Simulation summary

Ta₂NbC₃ (space group Immm, no. 71) by r²SCAN → shear modulus 227 GPa, Young's modulus 555 GPa, Poisson ratio 0.22, density 12.2 g/cm³, hydrostatic bulk modulus 331 GPa, universal anisotropy index 0.26
SrPd₂SnSi (space group P4/nmm, no. 129) by r²SCAN → shear modulus 34.0 GPa, Young's modulus 91.0 GPa, Poisson ratio 0.34, density 7.20 g/cm³, hydrostatic bulk modulus 92.7 GPa, universal anisotropy index 0.67
Y₈Si₃Te₄Se (space group R3̄m, no. 166) by r2SCAN+rVV10 → shear modulus 45.0 GPa, Young's modulus 111 GPa, Poisson ratio 0.23, density 5.33 g/cm³, hydrostatic bulk modulus 68.9 GPa, universal anisotropy index 0.76
CrTi3Sb2(PO4)6 (space group P1) by r2SCAN+U → shear modulus 49.4 GPa, Young's modulus 111 GPa, Poisson ratio 0.12, density 3.57 g/cm³, hydrostatic bulk modulus 47.5 GPa, universal anisotropy index 0.34
LaYCo₂Ge₄ (space group Amm2, no. 38) by r²SCAN → shear modulus 49.9 GPa, Young's modulus 129 GPa, Poisson ratio 0.29, density 7.16 g/cm³, hydrostatic bulk modulus 102 GPa, universal anisotropy index 0.14
CsInSb₄ (space group C2, no. 5) by r²SCAN → shear modulus 9 GPa, Young's modulus 23 GPa
Hf₆Rh₇Ga₁₆ (space group Fm3̄m, no. 225) by r²SCAN → shear modulus 55 GPa
ZrMnZn₁₁ (space group C2/m, no. 12) by r²SCAN → shear modulus 60.5 GPa, Young's modulus 152 GPa, Poisson ratio 0.26, density 7.52 g/cm³, hydrostatic bulk modulus 103 GPa, universal anisotropy index 0.57
Na3B3O4(OH)4 (space group Cc) by r²SCAN → shear modulus 21.7 GPa, Young's modulus 56.7 GPa, Poisson ratio 0.30, density 2.29 g/cm³, hydrostatic bulk modulus 45.7 GPa, universal anisotropy index 0.96
ZrRh₂Si₂ (space group I4/mmm, no. 139) by r²SCAN → shear modulus 104 GPa, Young's modulus 266 GPa, Poisson ratio 0.28, density 7.71 g/cm³, hydrostatic bulk modulus 203 GPa, universal anisotropy index 0.20
Ca₂ZnSnF₈ (space group P2/m, no. 10) by r²SCAN → shear modulus 22.7 GPa, Young's modulus 62.4 GPa, Poisson ratio 0.37, density 4.27 g/cm³, hydrostatic bulk modulus 81.9 GPa, universal anisotropy index 3.6
Ba4Mg3Ag (space group P4/mmm) by r²SCAN → shear modulus 10.7 GPa, Young's modulus 26.8 GPa, Poisson ratio 0.26, density 3.80 g/cm³, hydrostatic bulk modulus 18.2 GPa, universal anisotropy index 0.72
MgHfZn (space group P4/nmm) by r²SCAN → shear modulus 46.0 GPa, Young's modulus 114 GPa, Poisson ratio 0.24, density 7.76 g/cm³, hydrostatic bulk modulus 72.4 GPa, universal anisotropy index 1.5
4H(a)-TaSe₂ by r2SCAN+D4 → shear modulus 25 GPa, Young's modulus 63 GPa
Nd₂WO₆ (space group P2₁2₁2₁, no. 19) by r2SCAN+U → shear modulus 57 GPa, Young's modulus 149 GPa
ordered Hg₀.₅Cd₀.₅Se (space group Cm, no. 8) by r2SCAN+rVV10 → shear modulus 13.0 GPa, Young's modulus 36.0 GPa, Poisson ratio 0.39, density 6.81 g/cm³, hydrostatic bulk modulus 53.3 GPa, universal anisotropy index 0.31
Pt5HgP (space group P4/mmm) by r²SCAN → shear modulus 57.0 GPa, Young's modulus 157 GPa, Poisson ratio 0.38, density 18 g/cm³, hydrostatic bulk modulus 217 GPa, universal anisotropy index 1.6
CoV₂F₉ (space group P3̄m1, no. 164) by r²SCAN → shear modulus 42 GPa, Young's modulus 110 GPa
LaNbO₃(TeO₃) (space group P1̄, no. 2) by r²SCAN → shear modulus 42.4 GPa, Young's modulus 110 GPa, Poisson ratio 0.30, density 5.78 g/cm³, hydrostatic bulk modulus 86.7 GPa, universal anisotropy index 1.0
olivine-type Mg₂SnS₄ by r²SCAN → shear modulus 28.6 GPa, Young's modulus 73.2 GPa, Poisson ratio 0.28, density 3.21 g/cm³, hydrostatic bulk modulus 54.4 GPa, universal anisotropy index 0.35 [experimental value: density = 3.237 g/cm³ (orthorhombic, single crystal, calculated from X-ray cell)]
Ni(VO)₂(PO₄)₂ (space group P2₁/c, no. 14) by r2SCAN+U → shear modulus 63.1 GPa, Young's modulus 156 GPa, Poisson ratio 0.24, density 3.77 g/cm³, hydrostatic bulk modulus 93.2 GPa, universal anisotropy index 0.72
SnTe (space group R3m) by r2SCAN+rVV10 → shear modulus 24 GPa, Young's modulus 60 GPa [experimental value: SnTe (Fm-3m): shear modulus = 20.8 GPa (isotropic average of measured elastic constants), Young's modulus = 51.2 GPa (ultrasonic pulse echo)]
Ca₂Ag₅F₁₂ (space group P1̄, no. 2) by r²SCAN → shear modulus 12.6 GPa, Young's modulus 34.2 GPa, Poisson ratio 0.36, density 5.21 g/cm³, hydrostatic bulk modulus 30.2 GPa, universal anisotropy index 4.9
TiIrBe₂ (space group Fm3̄m, no. 225) by r²SCAN → shear modulus 71 GPa, Young's modulus 191 GPa
PdPt₉Cu₂ (space group P4/mmm, no. 123) by r²SCAN → shear modulus 79.1 GPa, Young's modulus 214 GPa, Poisson ratio 0.36, density 18.8 g/cm³, hydrostatic bulk modulus 248 GPa, universal anisotropy index 0.47
CdAl₂SnN₄ (space group Pmn2₁, no. 31) by r2SCAN+rVV10 → shear modulus 82 GPa, Young's modulus 213 GPa
delafossite CuFeO₂ by r2SCAN+U → shear modulus 50 GPa, Young's modulus 135 GPa
Ca₃(BO₃)P (space group P6₃/mmc, no. 194) by r²SCAN → shear modulus 49 GPa, Young's modulus 119 GPa
Sr4In3Ga (space group Pmm2) by r²SCAN → shear modulus 19.3 GPa, Young's modulus 47.5 GPa, Poisson ratio 0.23, density 4.63 g/cm³, hydrostatic bulk modulus 28.0 GPa, universal anisotropy index 1.2
Li₂CaSiS₄ (space group I4̄2m, no. 121) by r²SCAN → shear modulus 24.8 GPa, Young's modulus 63.5 GPa, Poisson ratio 0.28, density 2.26 g/cm³, hydrostatic bulk modulus 47.5 GPa, universal anisotropy index 0.82
K₂NaInAs₂ (space group Ibam, no. 72) by r2SCAN+rVV10 → shear modulus 15 GPa, Young's modulus 37 GPa
Hf₂CrRh (space group P4/mmm, no. 123) by r²SCAN → shear modulus 76.4 GPa, Young's modulus 198 GPa, Poisson ratio 0.30, density 12.6 g/cm³, hydrostatic bulk modulus 161 GPa, universal anisotropy index 0.06